compound	symmetry	theory	result	observed
Cr2 O24 P6 Sn1 Ti3	P1	HSE06 hybrid DFT	theoretical E_g^dir 1.59 eV; theoretical band gap with SOC 1.56 eV	-
X2-LSO	-	GW (G0W0@r²SCAN)	theoretical E_g^dir 7.08 eV; QP renormalization factor Z_VBM 0.79; quasiparticle weight at the conduction band minimum 0.86; theoretical band gap with SOC 6.96 eV; theoretical direct band gap with SOC 6.96 eV	optical gap = 6.6 eV (8 K)